First-principles data

compound; space group; theory; remark; enthalpy of formation [eV per atom]; measured
Ta-Nb-Mo compound TaNbMo2; No. 225; PET-MAD-S 1.6 (machine-learned potential); -; -0.15; -
FeO; Fm-3m; r²SCAN; -; -1.22; formation enthalpy = -63.7 kcal/mol, or -1.38 eV/atom (nominal FeO)
LiGeI3; No. 160; r2SCAN+D4; -; -0.69; -
MnCr2N2; I4/mmm; r²SCAN; -; -0.67; -
terbium platinum germanide TbPtGe2; No. 71; GGA-PBE; -; -0.87; -
Pt-Rh-Cu compound PtRhCu6; No. 187; r²SCAN; -; -0.04; -
hafnium titanium carbide HfTi2C3; No. 164; GGA-PBE; -; -0.87; -
KPt4SiAs2; No. 123; r²SCAN; -; -0.61; -
SnSiP; P-3m1; vdW-DF-cx; -; -0.06; -
Ca3AsBr3; No. 221; r2SCAN+rVV10; -; -2.05; -
Ag-Au-Cu-In compound AgAuCu2In8; No. 89; GGA-PBEsol; -; -0.08; -
platinum hafnium selenide PtHf2Se6; No. 164; r2SCAN+D4; -; -1.18; -
manganese cobalt boride MnCoB4; No. 25; LDA; doubtful: it includes the strain energy of another functional's geometry; -0.35; -
Ti-Ta-Ru compound Ti2TaRu3; No. 164; GGA-PBEsol; -; -0.61; -
radium tin chloride RaSnCl6; No. 166; r2SCAN+rVV10; -; -1.89; -
vanadium technetium iron germanide VTc4FeGe2; No. 123; GGA-PBE; -; -0.18; -
hafnium titanium carbide HfTiC2; No. 141; r²SCAN; -; -1.04; -
boron nitride; No. 160; GGA-PBE; -; -1.25; BN (hexagonal, P63/mmc): formation enthalpy = -60.2 kcal/mol (298 K, fluorine combustion calorimetry)
barium thorate; No. 63; r²SCAN; -; -3.55; -
LiGdSiS4; No. 23; r²SCAN; -; -1.48; -
Mg3ZrHg5; R3m; r2SCAN+rVV10; -; -0.18; -
Zr-Be-Zn compound ZrBeZn; No. 186; r²SCAN; -; -0.26; -
Er4ReHO3(C2O4)2(HPO3)3·8H2O; No. 1; r²SCAN; -; -1.73; -
cesium yttrium mercury selenide CsYHgSe3; No. 63; r²SCAN; -; -1.46; -
uranium digermanide; No. 11; r²SCAN; -; -0.36; UGe2 (Cmmm): formation enthalpy = -20.9 kcal/mol, or -0.302 eV/atom (298 K)
CaScRuH6; F-43m; r²SCAN; -; -0.56; -
Ca2Mn2AsCl5; No. 166; r2SCAN+U+rVV10; -; -1.93; -
platinum hafnium oxide Pt2HfO6; No. 162; r²SCAN; -; -1.61; -
PbCu2SiS4; No. 40; r²SCAN; -; -0.57; -
3R-molybdenum diselenide; No. 160; r2SCAN+rVV10; -; -0.75; MoSe2 (P63/mmc): formation enthalpy = -234.2 kJ/mol (powder, 298.15 K, fluorine-combustion calorimetry)
copper mercury aluminum chloride CuHgAlCl6; No. 5; r2SCAN+D4; -; -1.21; -
nickel tin fluoride NiSnF4; No. 43; r2SCAN+U; -; -2.22; -